Computed values

DFT (r2SCAN) gives Sr2CrRuO6 (space group P6_3mc) a volume per atom of 12 Å³/atom.

hybrid DFT (HSE06) predicts that MgZn2N2 (space group P-3m1) has a calculated smallest direct gap of 1.45 eV.

DFT (r2SCAN) gives 4H-BaRuO3 a hyperbolic bandwidth of 0.27 eV, a C* (CIE L*C*h) of 14, a CIE 1976 lightness (L*) of 40, an a* of 7, a CIELAB yellow-blue coordinate b* of -12 and a minimum ħω_p over polarizations of 0.96 eV.

GLLB-SC gives MgCdHgTe3 (space group P3m1) a directional harmonic mean hole mass ⟨1/mh*⟩⁻¹ of 0.160 m_e.

DFT (r2SCAN) gives Y3CF3 (space group R-3) a mass density of 4.99 g cm⁻³.

hybrid DFT (HSE06) predicts that AlV(P2O7)2 (space group P2_1) has a calculated energy gap of 2.4 eV.

r²SCAN+rVV10 predicts that amorphous Si–La–Zr–O–N (18.9 at.% Si, 14.8 at.% La, 4.2 at.% Zr, 49.7 at.% O and 12.4 at.% N) (remark: a learned potential made the glass; this method failed its lab check; its conductivities tend to be low) has a κAF(600 K) of 0.766 W m-1 K-1.

DFT (r2SCAN) predicts that Cu 2p core-level photoemission in T′-La2CuO4 (reference: copper, in space group 225) (remark: Divalent Cu's line probably comes out about 1.5 eV too low, so even the shift's sign may be wrong) has an initial-state BE shift of -0.14 eV.

r²SCAN with HSE06 band edges predicts that Al replacing Sn in La3Ga5SnO14 (space group P321) (remark: further charges may be stable; By its imaginary polar vibration the perfect crystal would distort at 0 K, and these numbers are for the undistorted form) has an E_ZPL (electron capture, initial charge 0) of 3.69 eV, a relaxation energy E_rel (electron capture, initial charge 0) of 1.29 eV, a mean phonon energy ħω for electron capture at q = 0 of 53 meV, a S (Huang–Rhys, lower bound) for e⁻ capture at q = 0 of 24.4, a classical activation energy for non-radiative electron capture by a centre of charge 0 of 1.12 eV and a luminescence peak if a centre of charge 0 captures an electron radiatively of 2.40 eV.

DFT (LDA) predicts that IrAgAuZn6 (space group Cm) (remark: doubtful: it includes the strain energy of another functional's geometry) has a formation energy of -0.2 eV atom⁻¹.

DFT-PBEsol gives Cd5Sn3 (space group P4/mmm) a formation energy of 0.0 eV atom⁻¹.

DFT (r2SCAN) gives ZrSi2O6 (space group P-31m) a mass density of 4.76 g cm⁻³, an energy relative to competing phases of 126 meV atom⁻¹ and an atomization energy per atom of 6.73 eV atom⁻¹.

DFT (r2SCAN) gives BaCd2O3 (space group Pmmn) a principal component of the electric field gradient at the barium site of -3.13 ×10²¹ V/m², an EFG asymmetry (Ba) of 0.28, an absolute value of the nuclear quadrupole coupling constant of barium of 17.8 MHz, a highest ν_NQR(Ba) of 9.04 MHz, a principal component of the electric field gradient at the cadmium site of 7.90 ×10²¹ V/m² and an EFG asymmetry (Cd) of 0.61.

DFT (r2SCAN) predicts that double perovskite Ba2LuOsO6 has a Curie-Weiss temperature θCW of -385 K.

DFT (r2SCAN) predicts that MgMnSe2 (space group P4/mmm) has a formation energy of -1.2 eV atom⁻¹.

DFT (r2SCAN) gives CuMgS2 (space group R3m) a mass density of 3.16 g cm⁻³, an energy relative to competing phases of 131 meV atom⁻¹, an atomization energy per atom of 3.73 eV atom⁻¹ and a density of states at the Fermi energy of 0.58 per eV per atom.

r²SCAN+rVV10 gives MnAs2Te4 (space group C2/m) a Mn spin moment magnitude (with SOC) of 4.33 μB.

PET-OMat-S (machine-learned potential) predicts that the (110) surface plane of Ag9Cu (space group Pmmm) (9.3 Å film) has an E_surf of 0.7 J m-2.

r²SCAN+SOC predicts that conduction electrons in wurtz-stannite Ag2CdSnS4 (remark: The undoped crystal's own electrons and holes change the coefficient by 10 μV/K or more up to 10¹⁸ per cm³ at 900 K, and the second set's often at heavier doping and lower temperature too. Those values hang on the gap, and on giving electrons and holes the same relaxation time. r2SCAN usually makes a gap too narrow. HSE06 gives these bands a gap of 1.41 eV) has a max. power factor/τ (T = 300 K) of 1.5 ×10¹⁰ W/(m K² s), a max. power factor/τ (T = 600 K) of 4.0 ×10¹⁰ W/(m K² s) and a max. power factor/τ (T = 900 K) of 7.2 ×10¹⁰ W/(m K² s).

r²SCAN+U gives rutile MoO2 (space group P4_2/mnm) a relative change in magnetic moment per unit volumetric strain, (dM/M)/(dV/V) of 0.52 and an incompressibility K of 242 GPa.

DFT-PBEsol gives CoNbGe2 (space group P4/nmm) (remark: without LO-TO splitting) a highest phonon wavenumber at q = 0 (without LO–TO splitting) of 318 cm⁻¹.

DFT (r2SCAN) predicts that HfTiO (space group P2/m) (1 + 1 superlattice) has an electronic DOS in a window of about ±0.4 eV centered on the Fermi energy of 0.319 states/eV per atom.

r²SCAN+U predicts that honeycomb layered Na3Co2SbO6 has a bulk modulus of 113 GPa.

r²SCAN+rVV10 shifted to the HSE06 gap predicts that TiHSeCl (space group R3m) has a n⊥c (λ = 589 nm) of 3.82 and a n (E ∥ c, λ = 589 nm) of 2.91.